Within PBEsol+DMFT at 600 K, SrLaNi2O4 (No. 139) (double counting: following, kelvin: 600) is found to have a magnetic-ion share of the DMFT DOS at the gap edge where that share is smaller (0 if gapless or if a wide band sets the gap) of 0.0 %.

Within r2SCAN+U, ScInF6 (No. 148) is found to have a ρ_calc of 3.73 g/cm^3.

rock-salt scandium(III) nitride was studied in PBEsol, quasi-harmonic to first order, where its average linear thermal expansion coefficient at room temperature (PBEsol) equals 8.1 ppm/K, its linear thermal expansivity α averaged from 300 K to 1000 K using the PBEsol functional equals 9.6 ppm/K, its Grüneisen γ (PBEsol, 300 K) equals 1.81 and its isochoric thermal pressure coefficient at room temperature calculated with the PBEsol functional equals 5.07 MPa/K. Experiment gives it a linear thermal expansion coefficient of 8.1 10⁻⁶/K (Debye-Scherrer X-ray diffraction).

Within r²SCAN, Nb4Fe4Si7 (No. 139) is found to have a ΔHf of -0.53 eV/atom.

Within r2SCAN+rVV10, averaged at 300 K, BaMgTe2 (No. 166) is found to have a direction-averaged hole mass of 0.41 m_0.

KHg (No. 2) was studied in r²SCAN, where its V/N equals 37.4 Å^3/atom. In experiments on it, the volume is 36.73 Å³/atom (diffraction).

AlBP2 (P3m1) (+3% uniaxial strain along [1-100]) was studied in PET-OMat-S (machine-learned potential), where its strain-induced change in total energy equals 7.372 meV/atom and its uniaxial stress σ (positive in tension) equals 4.790 GPa.

Within PBEsol, CaCuO2 (No. 123) is found to have an electron-phonon resistivity at 300 K of 6.3 μΩ·cm.

Within LDA, a neutral Se-on-Cu antisite (site 1 of 3) in CuNiSe2 (P3m1) (36-atom cell) is found to have a DOS within ~0.4 eV of EF of 0.553 states/eV per atom.

NaYSe2 (R-3m) was studied in HSE06, where its calculated direct gap Eg^dir equals 3.73 eV.

Within r2SCAN+U fit to orders, Monte Carlo, Fe5SiO8 (No. 160) (transition: Curie) is found to have a Curie temperature from energy mapping of 558 K.

Within r²SCAN, LaRuC (No. 129) is found to have a compression modulus of 65 GPa.